First-principles data

Formula  Space group  Case  Theory  Remark  Result  measured
TiAgF6  P-1  -  r2SCAN+U  -  theoretical VBM–CBM gap 0.86 eV  -
Rh3U2Si5  Ibam  -  PBEsol  -  Hubbard-I promotion energy of an f electron into empty conduction states 3.3 eV  -
Be16Ni7Zr6  Fm-3m  -  r2SCAN  -  density 5.52 g cm⁻³; formation energy ΔE_cp relative to the most competing phases 10 meV/atom; cohesive energy of the solid 4.77 eV atom⁻¹; D(E_F) 0.22 per eV per atom  -
rock-salt AgCl  -  -  r2SCAN+rVV10  -  density 5.72 g cm⁻³; formation energy ΔE_cp relative to the most competing phases -63 meV/atom; cohesive energy of the solid 2.91 eV atom⁻¹  density 5.56 g/cm³ (cerargyrite, given as specific gravity), cohesive energy 533.3 kJ/mol (298 K)
NaBO2  P21/c  -  HSE06  -  theoretical VBM–CBM gap 6.05 eV  -
SrCoNi4  Cmmm  -  r2SCAN  -  volume 14.4 Å³ per atom  -
PdPt2Cl6  C2/m  -  r2SCAN+rVV10  -  density 5.87 g cm⁻³; formation energy ΔE_cp relative to the most competing phases 34 meV/atom; cohesive energy of the solid 3.34 eV atom⁻¹  -
Cd2SiO4  I4/mmm  -  PBE+U  -  theoretical VBM–CBM gap 0.41 eV  -
Mn4Ac6P4O7  P-4m2  -  r2SCAN  -  largest local moment 3.81 Bohr magnetons; magnetization 0.00 T; magnetic energy difference ΔE = E_other − E_FM (lowest-energy other order) -523 meV per magnetic atom  -
BiAlCl6  P21/c  -  r2SCAN+rVV10  -  formation energy -1.53 eV atom⁻¹  -
Ga3Pt2Ba  P6/mmm  -  r2SCAN  -  density 10.15 g cm⁻³; cohesive energy of the solid 4.31 eV atom⁻¹; D(E_F) 0.62 per eV per atom  -
CuAu-ordered GaInP2  -  biaxially strained by -1% in the (001) plane  LDA  -  theoretical VBM–CBM gap 1.00 eV  unstrained Ga0.5In0.5P (alloy, F-43m): band gap 1.9 eV (298 K, direct, random alloy (disordered Ga/In))
Cd2STe  P-4m2  biaxially strained by -0.75% in the (001) plane  PBE  -  energy difference ΔE with respect to the unstrained lattice 0.398 meV/atom; mean in-plane normal stress in the tension-positive convention -0.319 GPa  -
SnNbS4  P2/m  using the VSnS4 cell parameters  HSE06  -  theoretical VBM–CBM gap 0.00 eV  -
BaPdAl  Pbcm  -  r2SCAN  -  density 5.97 g cm⁻³; formation energy ΔE_cp relative to the most competing phases 34 meV/atom; cohesive energy of the solid 3.85 eV atom⁻¹; D(E_F) 0.44 per eV per atom  -
Fr2GeH6  P6_3mc  -  r2SCAN  -  density 4.25 g cm⁻³; formation energy ΔE_cp relative to the most competing phases 26 meV/atom  -
hexagonal Na3P  -  biaxially strained by +1% in the (0001) plane  r2SCAN  -  softest optical mode frequency at q = 0 (negative if unstable) 73.08 cm-1  -
Mg2NCl  I-42d  -  HSE06  -  theoretical minimum direct band gap 3.39 eV; density 2.30 g cm⁻³  -
chalcopyrite SnZnAs2  -  -  PBE  -  volume 26.3 Å³ per atom  volume 25.04 Å³/atom (diffraction)
PtGeTe2Br2  P3m1  -  r2SCAN+rVV10  -  volume 28.6 Å³ per atom  -
NbHfC2  P-3m1  -  r2SCAN  -  formation energy -0.46 eV atom⁻¹  -
BeCm2TiO6  R-3  -  r2SCAN  -  largest local moment 6.41 Bohr magnetons; magnetization 0.00 T; magnetic energy difference ΔE = E_other − E_FM (lowest-energy other order) -15.5 meV per magnetic atom  -
CuTa2O6  Immm  -  PBE  -  G-modulus 102 GPa; E 258 GPa  -
half-Heusler ZnNaAs  -  -  LAK  -  volume 21.0 Å³ per atom  -
Hf2Br3Cl3  Cm  -  r2SCAN+rVV10  -  volume 27.3 Å³ per atom  -
orthorhombic PdGe  -  (100) slab, 8.6 Å slab  PBEsol  -  electronic density of states near the Fermi level (within about 0.2 eV) 0.379 states/eV per atom  -
CaEr2O4  Pnma  -  r2SCAN  4f moments left out  magnetization M 0.00 μB/atom  -
SnMnHgSe4  P222  -  r2SCAN  -  volume 28.6 Å³ per atom  -
LiYbSn  P-6m2  -  r2SCAN  -  magnetization M 0.03 μB/atom  -
V(PO4)(OH)  C2/c  -  r2SCAN  -  theoretical minimum direct band gap 0.71 eV  -
Al4As3N  P-43m  -  PET-OMAD-S (machine-learned potential)  -  speed of sound (longitudinal, polycrystalline) 6.237 km/s; transverse wave speed c_T in a polycrystalline solid 3.404 km/s; Debye temperature from elastic constants 423.7 K  -
Cr3Si-type AlMo3  -  -  PBEsol  -  cell length a 4.920 angstrom; density 8.777 g cm⁻³; mean NN distance 2.533 angstrom  a = 4.95 Å (A15), density 8.619 g/cm³ (X-ray)